DFT results

With r²SCAN+U, we obtain for iron dioxide (space group P-31m) a maximum local moment m_max of 3.70 μB, a μ_0M_s of 0.00 T and an absolute spin polarisation at the Fermi level of 0.0 %.
Calculations on KCuFe₂Se₄ (space group P2) with r²SCAN+rVV10 yield a maximum local moment m_max of 3.29 μB, a μ_0M_s of 0.00 T and an energy of the lowest non-ferromagnetic order relative to the ferromagnetic state of -388 meV per magnetic atom.
With r2SCAN, we obtain for Mn4Co3Al (space group R3m) a maximum local moment m_max of 3.35 μB, a μ_0M_s of 1.19 T, an absolute spin polarisation at the Fermi level of 100 % and an energy of the lowest non-ferromagnetic order relative to the ferromagnetic state of -125 meV per magnetic atom.
Calculations on KBa₂GdS₄ (space group I-42m) with PBE yield a maximum local moment m_max of 6.91 μB, a μ_0M_s of 0.35 T and an energy of the lowest non-ferromagnetic order relative to the ferromagnetic state of 1 meV per magnetic atom.
Calculations on NiV2O6 (space group P42/mnm) with r²SCAN+U yield a maximum local moment m_max of 1.64 μB, a μ_0M_s of 0.00 T and an energy of the lowest non-ferromagnetic order relative to the ferromagnetic state of -3 meV per magnetic atom.
Calculations on Eu2BeZnSi2 (space group P-6m2) with r2SCAN yield a maximum local moment m_max of 6.76 μB, a μ_0M_s of 1.31 T, an absolute spin polarisation at the Fermi level of 92 % and an energy of the lowest non-ferromagnetic order relative to the ferromagnetic state of 22 meV per magnetic atom.
Calculations on CsOsTeO₆ (space group P-4m2) with r²SCAN+rVV10 yield a maximum local moment m_max of 0.94 μB, a μ_0M_s of 0.00 T and an energy of the lowest non-ferromagnetic order relative to the ferromagnetic state of -168 meV per magnetic atom.
Experiment gives MnF3 (monoclinic, C2/c) an ordered moment of 4 μB (for Mn, 4.2 K). With r²SCAN+U, we obtain for MnF3 (space group R3) a maximum local moment m_max of 4.16 μB, a μ_0M_s of 0.00 T and an energy of the lowest non-ferromagnetic order relative to the ferromagnetic state of -7 meV per magnetic atom.
Measurements on BiUTe (P4/nmm) find a saturation moment per atom of 0.7333 μB (single crystal, along c, 2 K, VSM magnetisation against field). Calculations on BiUTe (space group I4/mmm) with r²SCAN+rVV10 yield a maximum local moment m_max of 2.76 μB, a μ_0M_s of 0.00 T, an absolute spin polarisation at the Fermi level of 0.0 % and an energy of the lowest non-ferromagnetic order relative to the ferromagnetic state of -5.3 meV per magnetic atom.
With PBE, we obtain for Gd₃ScS₆ (space group P2₁/m) a maximum local moment m_max of 6.91 μB, a μ_0M_s of 0.00 T and an energy of the lowest non-ferromagnetic order relative to the ferromagnetic state of -3 meV per magnetic atom.
With r2SCAN, we obtain for trivanadium heptaoxide (space group C2/m) (remark: the magnetic order is undecided) a maximum local moment m_max of 0.44 μB, a μ_0M_s of 0.09 T, an absolute spin polarisation at the Fermi level of 100 % and an energy of the lowest non-ferromagnetic order relative to the ferromagnetic state of 2 meV per magnetic atom.
Calculations on Na2FeScS4 (space group P2/m) with r2SCAN yield a maximum local moment m_max of 3.85 μB, a μ_0M_s of 0.00 T and an energy of the lowest non-ferromagnetic order relative to the ferromagnetic state of -52 meV per magnetic atom.
Calculations on TiIrSn (space group F-43m) with r2SCAN yield a maximum local moment m_max of 0.60 μB, a μ_0M_s of 0.19 T, an absolute spin polarisation at the Fermi level of 71 % and an energy of the lowest non-ferromagnetic order relative to the ferromagnetic state of 30 meV per magnetic atom.
Calculations on Ca₂CoFeO₆ (space group P2₁/c) with r²SCAN+U yield a maximum local moment m_max of 3.09 μB, a μ_0M_s of 0.77 T, an absolute spin polarisation at the Fermi level of 100 % and an energy of the lowest non-ferromagnetic order relative to the ferromagnetic state of 17 meV per magnetic atom.
With r2SCAN, we obtain for MnIrAs (space group P2₁/m) (remark: the magnetic order is undecided) a maximum local moment m_max of 3.88 μB, a μ_0M_s of 0.00 T, an absolute spin polarisation at the Fermi level of 0.0 % and an energy of the lowest non-ferromagnetic order relative to the ferromagnetic state of -2 meV per magnetic atom.
Calculations on MnOF (space group Pnma) with r²SCAN+U yield a maximum local moment m_max of 3.24 μB, a μ_0M_s of 0.00 T and an energy of the lowest non-ferromagnetic order relative to the ferromagnetic state of -12 meV per magnetic atom.
Calculations on Li₂Cu₂O₃ (space group C2/m) with r2SCAN yield a maximum local moment m_max of 0.58 μB, a μ_0M_s of 0.00 T and an energy of the lowest non-ferromagnetic order relative to the ferromagnetic state of -125 meV per magnetic atom.
Calculations on Na₂CrReO₆ (space group P2₁/c) with r²SCAN+U yield a maximum local moment m_max of 2.25 μB, a μ_0M_s of 0.00 T and an energy of the lowest non-ferromagnetic order relative to the ferromagnetic state of -68.7 meV per magnetic atom.
Calculations on Cu₄Mn₃O₈ (space group C2/m) with PBE yield a maximum local moment m_max of 2.43 μB, a μ_0M_s of 0.00 T and an energy of the lowest non-ferromagnetic order relative to the ferromagnetic state of -4 meV per magnetic atom.
Calculations on SmRu2Be2 (space group I4/mmm) with r2SCAN (remark: 4f moments left out; the magnetic order is undecided) yield a maximum local moment m_max of 0.20 μB, a μ_0M_s of 0.06 T, an absolute spin polarisation at the Fermi level of 30 % and an energy of the lowest non-ferromagnetic order relative to the ferromagnetic state of 1 meV per magnetic atom.
With r2SCAN, we obtain for Ti4VO5 (space group C2/m) a maximum local moment m_max of 1.31 μB and an absolute spin polarisation at the Fermi level of 0.0 %.
As measured, Cs2NaFeCl6 (Fm-3m) has an ordered moment of 3.4 μB (for Fe, 1.5 K, neutron powder diffraction). With r2SCAN, we obtain for double perovskite cesium sodium iron chloride (space group Fm-3m) a maximum local moment m_max of 4.01 μB, a μ_0M_s of 0.00 T and an energy of the lowest non-ferromagnetic order relative to the ferromagnetic state of -6 meV per magnetic atom.
Calculations on NpCo₂Ge₂ (space group I4/mmm) with r2SCAN yield a maximum local moment m_max of 3.63 μB, a μ_0M_s of 0.00 T, an absolute spin polarisation at the Fermi level of 0.0 % and an energy of the lowest non-ferromagnetic order relative to the ferromagnetic state of -87 meV per magnetic atom.
With r²SCAN+rVV10, we obtain for Mn₂NCl (space group Pna2₁) a maximum local moment m_max of 3.61 μB, a μ_0M_s of 0.00 T and an energy of the lowest non-ferromagnetic order relative to the ferromagnetic state of -331 meV per magnetic atom.
Calculations on FeNiGe (space group P-62m) with r2SCAN yield a maximum local moment m_max of 2.79 μB, a μ_0M_s of 0.00 T, an absolute spin polarisation at the Fermi level of 0.0 % and an energy of the lowest non-ferromagnetic order relative to the ferromagnetic state of -41 meV per magnetic atom.
Calculations on vanadium(III) oxide hydroxide (space group Pca2₁) with r²SCAN+rVV10 yield a maximum local moment m_max of 1.51 μB, a μ_0M_s of 0.71 T and an energy of the lowest non-ferromagnetic order relative to the ferromagnetic state of 12 meV per magnetic atom.
Calculations on K2Cr3S4 (space group Cm) with r2SCAN (remark: the magnetic order is undecided) yield a maximum local moment m_max of 3.16 μB, a μ_0M_s of 0.00 T and an energy of the lowest non-ferromagnetic order relative to the ferromagnetic state of -226 meV per magnetic atom.
As measured, Sr2FeO3Cl (P4/nmm) has an ordered moment of 3.93 μB (for Fe, at 4 K, by neutron diffraction, on a powder). Calculations on Sr₂FeO₃Cl (space group P4/nmm) with r²SCAN+U yield a maximum local moment m_max of 3.77 μB, a μ_0M_s of 0.00 T and an energy of the lowest non-ferromagnetic order relative to the ferromagnetic state of -187 meV per magnetic atom.
Calculations on Ra₂TiTcO₆ (space group Amm2) with r²SCAN+rVV10 yield a maximum local moment m_max of 1.52 μB, a μ_0M_s of 0.00 T and an energy of the lowest non-ferromagnetic order relative to the ferromagnetic state of -364 meV per magnetic atom.
Calculations on FeOCl·H₂O (space group Aem2) with r²SCAN+rVV10 yield a maximum local moment m_max of 3.40 μB, a μ_0M_s of 0.00 T and an energy of the lowest non-ferromagnetic order relative to the ferromagnetic state of -459.2 meV per magnetic atom.
Calculations on uranium nitride bromide (space group P4/nmm) with r²SCAN+rVV10 yield a maximum local moment m_max of 1.68 μB, a μ_0M_s of 0.00 T and an energy of the lowest non-ferromagnetic order relative to the ferromagnetic state of -7 meV per magnetic atom.
Calculations on Li₂CrO₃ (space group C2/m) with r²SCAN+U yield a maximum local moment m_max of 1.67 μB, a μ_0M_s of 0.00 T and an energy of the lowest non-ferromagnetic order relative to the ferromagnetic state of -7 meV per magnetic atom.